At the r2SCAN meta-GGA level, TlPm2I2 (R-3m, no. 166) (wavelength: 530, thickness: 10) shows a b* value of 12, a C* value in CIELAB colour space of 12, a planar-surface αs of 63 %, a visible light transmittance of a film 10 nm thick of 56 %, a width of the energy window where the principal components of Re ε differ in sign of 0.14 eV and a difference in reflectivity between polarization directions at a wavelength of 530 nm of 35 points.

According to DFT (PBEsol), ZrVB2 (P4/mmm, no. 123) has a (ρλ)_avg over directions of 9.403 10⁻¹⁶ Ω m², a basal-plane ρλ of 9.573 10⁻¹⁶ Ω m², a ρλ along the c-axis of 9.081 10⁻¹⁶ Ω m², a Poisson's ratio νH in the Hill approximation of 0.253, a longitudinal sound speed in the polycrystalline material of 7.748 km/s and a polycrystalline shear wave velocity of 4.454 km/s.

According to r2SCAN meta-GGA, HfTaN2 (P-3m1, no. 164) has a density of states within about 0.2 eV of the Fermi energy of 0.395 states/eV per atom, an average vF of 5.032 10⁵ m/s, a direction-averaged Drude plasma frequency of 5.372 eV, an in-plane Drude plasma frequency of 5.939 eV, an unscreened plasma frequency along c of 4.003 eV and a (ρλ)_avg over directions of 10.08 10⁻¹⁶ Ω m².

According to r2SCAN meta-GGA, TlBa2Nb3O10 (P4/mmm) has an electron effective mass for density of states calculations of 0.88 m_0, an electron effective mass in the lightest direction of 0.30 m_0, a CB to CB+1 separation ΔE at the CBM k-point of 0.50 eV, a hole density-of-states effective mass of 3.97 m_0, a smallest principal effective mass of holes of 1.46 m_0 and a separation ΔE between the top valence band and the next lower band at the hole band edge of 0.00 eV.

According to r2SCAN+rVV10, Rb2TiTaTe6 (P2/c) has a density of 5.78 g cm⁻³, a cohesive energy per atom of 3.78 eV per atom and a N(EF) of 0.52 per eV per atom.

According to DFT-LDA, AlHS2 (Pmn21, no. 31) has an inverse absorption coefficient α⁻¹ at 30.4 nm from time-dependent density functional theory of 369.8 nm, an inverse absorption coefficient α⁻¹ at 58.4 nm from time-dependent density functional theory of 24.3 nm, a 30.4 nm reflectivity calculated with time-dependent DFT of 0.18 %, a 58.4 nm reflectivity calculated with time-dependent DFT of 6.7 % and an α⁻¹(30.4 nm)/α⁻¹(58.4 nm) of 15.2.

At the DFT (PBEsol) level, stishovite (SiO2) (P42/mnm) (+1% uniaxial strain along [100]) shows an average volume per atom of 7.8 Å^3/atom. Experimentally, unstrained SiO2 (P42/mnm) has a volume of 7.75 Å³/atom (diffraction).

According to r2SCAN+rVV10, (N2O)(Br2) (P21, no. 4) has an average volume per atom of 22.7 Å^3/atom.

At the PET-OMat-S (machine-learned potential) level, WSi2 (P6/mmm, no. 191) shows an average volume per atom of 14.1 Å^3/atom. Experiment gives WSi2 (I4/mmm) a volume of 13.48 Å³/atom (diffraction).

According to r2SCAN meta-GGA, ZrSnS3 (Pnma) has a net spin moment of 0.00 μ_B/atom.

According to r2SCAN+rVV10, NaAuSe (Pmma, no. 51) has a density of 6.56 g cm⁻³ and a cohesive energy per atom of 3.20 eV per atom.

According to an independent-particle absorption spectrum (r2SCAN, shifted to HSE06's gap), Ba3(AsO4)2 (R-3m) (gap: HSE06, wavelength: 589, thickness: 500) has an Abbe number Vd of 54.8.

At the r2SCAN meta-GGA level, LaSi2 (P42/mmc) shows a net spin moment of 0.00 μ_B/atom.

According to r2SCAN meta-GGA, NaZr2S3 (P-3m1, no. 164) has an average volume per atom of 19.3 Å^3/atom.

At the DFT (PBE) level, Y2ThURu4 (I-42m, no. 121) shows a formation energy of -0.27 eV per atom.

At the r2SCAN+rVV10 level, Cs4CdBi2 (R-3m) shows a density of 4.47 g cm⁻³, an E_hull (compound itself excluded from the hull) of -10 meV/atom and a cohesive energy per atom of 1.87 eV per atom.

According to HSE06 hybrid DFT, RbSO3Br (P-3m1, no. 164) has a calculated Eg (direct) of 5.44 eV.

At the DFT (PBEsol) level, RbYS2 (R-3m, no. 166) shows a lowest ω_opt(Γ) (< 0 if imaginary) of 78.05 cm⁻¹, an orientation-averaged phonon thermal conductivity at 300 K of 4.162 W/(m·K), a lattice thermal conductivity perpendicular to the c axis at 300 K of 4.673 W/(m·K), a lattice contribution to the c-axis thermal conductivity at 300 K of 3.138 W/(m·K) and an average κL at 300 K (isotopically pure) of 4.202 W/(m·K).

According to HSE06 hybrid DFT, LiHg(BF4)F2 (P1, no. 1) has a calculated Eg (direct) of 6.31 eV.

At the DFT (PBE) level, Cs2TiSe3 (Cmcm, no. 63) shows a density of 4.21 g cm⁻³ and a cohesive energy per atom of 3.72 eV per atom.

At the DFT (PBE) level, Ti4Ni5Sb5 (I-4, no. 82) shows a density of 7.05 g cm⁻³, an E_hull (compound itself excluded from the hull) of -101 meV/atom, a cohesive energy per atom of 4.73 eV per atom and a N(EF) of 0.42 per eV per atom.

At the PET-OMat-S (machine-learned potential) level, NiCuAl (I4mm, no. 107) shows a lowest ω_opt(Γ) (< 0 if imaginary) of 194.4 cm⁻¹.

According to r2SCAN+rVV10, AgI7Br2 (C2, no. 5) has a density of 5.24 g cm⁻³.

According to r2SCAN+U+rVV10, FeBr2 (Pnma, no. 62) has a formation energy of -0.82 eV per atom. In the lab, FeBr2 (P-3m1) shows a formation enthalpy of -60.02 kcal/mol, or -0.8676 eV/atom (298 K).

At the r2SCAN+rVV10 level, PdScO2 (P63/mmc) shows a net spin moment of 0.00 μ_B/atom.

At the PET-OMat-S (machine-learned potential) level, YB6 (Pm-3m) shows a formation energy of -0.40 eV per atom.

According to r2SCAN+U, NaCoF3 (R-3c) has a calculated Eg (direct) of 3.91 eV.

According to r2SCAN meta-GGA, NiZrTiN2 (I4mm) has an average volume per atom of 11.1 Å^3/atom.

At the DFT (PBE) level, KGaSiO4 (P63, no. 173) shows a density of 3.09 g cm⁻³, an E_hull (compound itself excluded from the hull) of -61 meV/atom and a cohesive energy per atom of 5.26 eV per atom.

According to r2SCAN meta-GGA, Y2Th3MoO12 (P4/nbm, no. 125) has a density of 7.75 g cm⁻³, an E_hull (compound itself excluded from the hull) of 15 meV/atom and a cohesive energy per atom of 7.34 eV per atom.

According to MACE-MPA-0 (machine-learned potential), ZnIn2GeO6 (P-6m2) has a lowest ω_opt(Γ) (< 0 if imaginary) of 59.14 cm⁻¹.

At the r2SCAN meta-GGA level, Ca2AgTcO6 (P21/c, no. 14) shows a density of 5.06 g cm⁻³, an E_hull (compound itself excluded from the hull) of 21 meV/atom and a cohesive energy per atom of 5.07 eV per atom.